Within DFT-r2SCAN, IrO2 (P42/mnm) (at 1.5 GPa) is found to have a V/N of 10.6 Å³/atom. Experimentally, IrO2 (P42/mnm) at ambient pressure has a volume of 10.68 Å³/atom (diffraction).
cubic MgLiAs (No. 216) (20 GPa) was studied in MS2, where its V/N equals 15.3 Å³/atom.
Be (P63/mmc) (+1.2% uniaxial strain along [0001]) was studied in optB88-vdW, where its V/N equals 8.0 Å³/atom. In the lab, unstrained Be (P63/mmc) shows a volume of 8.11 Å³/atom (diffraction).
monoclinic ZrSe2O6 (No. 4) was studied in DFT-r2SCAN, where its V/N equals 16.1 Å³/atom.
trigonal Al7K2 (No. 164) was studied in DFT-r2SCAN, where its V/N equals 22.4 Å³/atom.
Within DFT-r2SCAN, cubic SnSrNa2 (No. 216) is found to have a V/N of 30.9 Å³/atom.
orthorhombic Cs4HFBr2 (No. 65) ((010) biaxial strain, ε = -2.4%) was studied in CHGNet 0.3.0+D3(BJ) (machine-learned potential), where its V/N equals 35.5 Å³/atom.
Within DFT-PBE, SrCuSi (P63/mmc) is found to have a V/N of 22.9 Å³/atom.
Within DFT-r2SCAN, monoclinic AlPdKCl6 (No. 11) is found to have a V/N of 32.7 Å³/atom.
Within DFT-r2SCAN, CaFeON (C2) is found to have a V/N of 13.1 Å³/atom.
Within r2SCAN+rVV10, hexagonal Cs2Po (No. 189) is found to have a V/N of 54.5 Å³/atom.
Within DFT-r2SCAN, cubic InRh2Sc (No. 225) is found to have a V/N of 16.3 Å³/atom.
Within DFT-PBE, DyPdPtIn (R-3m) is found to have a V/N of 19.7 Å³/atom.
Within DFT-PBE, rhombohedral GaCoMn2 (No. 166) is found to have a V/N of 12.2 Å³/atom.
Lu2Ir2Be (Immm) was studied in DFT-PBEsol, where its V/N equals 17.4 Å³/atom.
orthorhombic UB (No. 63) was studied in DFT-r2SCAN, where its V/N equals 13.2 Å³/atom.
Within DFT-PBEsol, tetragonal WSiAs (No. 129) is found to have a V/N of 15.2 Å³/atom.
hcp Ag (P63/mmc) was studied in PET-MAD-S 1.6 (machine-learned potential), where its V/N equals 17.5 Å³/atom. In experiments on it, the volume is 17.81 Å³/atom (diffraction).
Within PBE+U, GdNi8Si3 (C2/c) is found to have a V/N of 12.3 Å³/atom.
Within DFT-PBE, hexagonal Ru3ThSi2 (No. 191) is found to have a V/N of 16.6 Å³/atom.
Within DFT-PBE, monoclinic Co2GeSi (No. 4) is found to have a V/N of 11.7 Å³/atom.
monoclinic Pb2K2TeSe2 (No. 15) was studied in DFT-PBEsol, where its V/N equals 36.6 Å³/atom.
Within DFT-r2SCAN, monoclinic Sn3BaTe2S2 (No. 6) is found to have a V/N of 31.0 Å³/atom.
SnGe (I212121) (-2.4% biaxial strain in the (001) plane) was studied in DFT-PBEsol, where its V/N equals 27.7 Å³/atom.
Within DFT-r2SCAN, hexagonal CuNa2P (No. 194) is found to have a V/N of 18.1 Å³/atom. In the lab, CuNa2P (Cmcm) shows a volume of 20.05 Å³/atom (diffraction).
tetragonal Au2ThSi2 (No. 139) was studied in DFT-r2SCAN, where its V/N equals 19.2 Å³/atom.
Li3As (Fm-3m) was studied in rev-vdW-DF2, where its V/N equals 14.4 Å³/atom. As measured, Li3As (P63/mmc) has a volume of 16.27 Å³/atom (diffraction).
Within r2SCAN+rVV10, beta-Cu2HgI4 (I-42m) is found to have a V/N of 32.1 Å³/atom. Experimentally, it has a volume of 32.45 Å³/atom (diffraction).
Within DFT (LDA), cubic AlCuAg (No. 216) is found to have a V/N of 16.0 Å³/atom.
Fr3AuSn4 (Imm2) was studied in DFT-r2SCAN, where its V/N equals 46.7 Å³/atom.
triclinic LiBr3·2H2O (No. 1) was studied in r2SCAN+rVV10, where its V/N equals 16.6 Å³/atom.
wurtzite ZnS (P63mc) (-0.8% biaxial strain in the (0001) plane) was studied in PET-OMat-S (machine-learned potential), where its V/N equals 20.0 Å³/atom. Experiment gives unstrained ZnS (P63mc) a volume of 19.81 Å³/atom (diffraction).